DFT results

hexagonal Hf2AlB6 in P6/mmm
functional: DFT-r2SCAN
cell volume per atom: 9.4 Å³ per atom

orthorhombic Y5BiTe4 in Immm
functional: r2SCAN+rVV10
cell volume per atom: 29.4 Å³ per atom

orthorhombic Sr2MgN2 in Ibam
functional: DFT-r2SCAN
cell volume per atom: 17.1 Å³ per atom

rhombohedral BiMgNi2O6 in R3
functional: r2SCAN+U
cell volume per atom: 10.8 Å³ per atom

orthorhombic La5RhGa2 in Pbam
functional: r2SCAN+rVV10
cell volume per atom: 29.0 Å³ per atom

Pt4Ag3Sn in I4/mmm
functional: MACE-MPA-0 (machine-learned potential)
cell volume per atom: 16.9 Å³ per atom

orthorhombic LiNi2AsP in Cmcm
functional: DFT-PBEsol
cell volume per atom: 13.8 Å³ per atom

tetragonal Ti2Mo2Ru in I4/mmm
functional: mBEEF
cell volume per atom: 15.0 Å³ per atom

cubic CaF2
functional: PBEsol+D3(BJ)
cell volume per atom: 13.1 Å³ per atom
experiment: volume = 13.59 Å³/atom (diffraction)

Ca3La3Pd4 in Amm2
functional: DFT-r2SCAN
cell volume per atom: 26.8 Å³ per atom

monoclinic Ag24ReP23S24 in Cm
functional: DFT-r2SCAN
cell volume per atom: 20.9 Å³ per atom

CaAu3Si in P4/nmm
functional: DFT-r2SCAN
cell volume per atom: 20.4 Å³ per atom

tetragonal NiBiNO in P4/nmm, at 6 GPa
functional: DFT-r2SCAN
cell volume per atom: 12.8 Å³ per atom

monoclinic AuSnF in C2
functional: DFT-r2SCAN
cell volume per atom: 19.6 Å³ per atom

monoclinic Ag5SbTe4 in C2/m
functional: r2SCAN+rVV10
cell volume per atom: 25.5 Å³ per atom

tetragonal Ta2VW3 in P4/mmm
functional: DFT-r2SCAN
cell volume per atom: 16.0 Å³ per atom